DFT results

Within PBEsol, dilithium cyanamide (I4/mmm) (at p = 3 GPa) is found to have a bulk modulus of 64 GPa.
Measurements on Fe5Si3 (P63/mcm) find a bulk modulus of 172 GPa (Synchrotron XRD to 96 GPa). xifengite (Fe₅Si₃) was studied in r2SCAN, where its bulk modulus equals 189 GPa.
Ti₇In (P6̄m2) was studied in r2SCAN, where its bulk modulus equals 116 GPa.
La4BiSb3 (Pm-3m) was studied in PBEsol, where its bulk modulus equals 56 GPa.
HfVMoC2 (R3m) was studied in PET-OMat-S (machine-learned potential), where its bulk modulus equals 220 GPa.
ordered Nb₀.₅Ta₀.₅C (P4/nmm) was studied in PET-OMAD-S (machine-learned potential), where its bulk modulus equals 290 GPa.
Within r2SCAN, BaAgZnP2 (I-4m2) is found to have a bulk modulus of 59 GPa.
ordered Mg₃Sb₀.₅As₁.₅ (Cm) was studied in PET-OMAD-S (machine-learned potential), where its bulk modulus equals 49 GPa.